DFT results

Experimentally, unstrained GeTe (Fm-3m) has a volume of 27.16 Å³/atom (diffraction). PET-OMAD-S (machine-learned potential) predicts that rhombohedral germanium telluride (-2% isotropic strain within the (0001) plane) has a mean atomic volume of 25.7 Å^3/atom. r²SCAN+rVV10 gives europium(II) carbonate (EuCO3) (R-3c) a mean atomic volume of 14.0 Å^3/atom.